Calculated properties

orthorhombic Ca2Pt2Ge in Fdd2, orthorhombic by r²SCAN -> average partial charge on calcium by Bader partitioning 1.40 e, average partial charge on platinum by Bader partitioning -1.33 e, average partial charge on germanium by Bader partitioning -0.15 e
monoclinic Cu2ZnSiSSe3 in Cm, monoclinic, ε_biax = +1.6% in the (001) plane by PET-OMat-S+D3(BJ) (machine-learned potential) -> lowest zone-center optical phonon frequency (negative if imaginary) 57.37 cm-1
Sr2SiO4 in Fddd by r2SCAN+D3(BJ)-ATM -> static εr 8
Ba2Ca2Sb2O in I4/mmm by r2SCAN+rVV10 -> Ba root mean square displacement (1D RMSD) at 298 K 0.101 angstrom, Ca root mean square displacement (1D RMSD) at 298 K 0.097 angstrom, Sb root mean square displacement (1D RMSD) at 298 K 0.092 angstrom, O root mean square displacement (1D RMSD) at 298 K 0.104 angstrom
alpha-quartz silicon(IV) oxide in P3221, trigonal, Ga_{Si}–Ga_{Si} complex by HSE (remark: the host may rearrange around Ga_Si–Ga_Si(+1)) -> binding energy of the complex (p-type limit, EF = Ev, positive if bound) 0.81 eV
orthorhombic ThIrSb3(111) surface in Pbcm, orthorhombic by r²SCAN -> work function Φ 4.0 eV
monoclinic Y2Fe2CSi2 in C2/m, monoclinic by r²SCAN -> atomic volume 15 Å3/atom
RuPtO4 in Cmmm, at 6 GPa by GGA-PBEsol -> atomic volume 10 Å3/atom
tetragonal NiAsO4 in I41md, tetragonal, calculated at 300 K by r2SCAN+U -> median heat-carrier MFP 32 nm, median velocity of the phonons responsible for heat conduction 4.2 km s⁻¹, median phonon scattering time for heat-carrying modes 6.9 ps
rhombohedral Pb3Ge5 in R3m, rhombohedral by vdW-DF-C09 -> atomic volume 29 Å3/atom
monoclinic CaVSi2O7 in C2, monoclinic by r2SCAN+U -> 3d-projected electron count per V site in the occupied bands 2.9, mean energy of the filled vanadium 3d states measured from the valence band edge -3.43 eV, 3p-projected electron count per Si site in the occupied bands 0.9, mean energy of the filled silicon 3p states measured from the valence band edge -5.23 eV, 2p-projected electron count per O site in the occupied bands 5.1, mean energy of the filled oxygen 2p states measured from the valence band edge -3.60 eV
CH10AlFN2O6P2 in Cmcm by r2SCAN+rVV10 -> atomic volume 9 Å3/atom; vs lab value: volume = 9.48 Å³/atom (153 K, diffraction)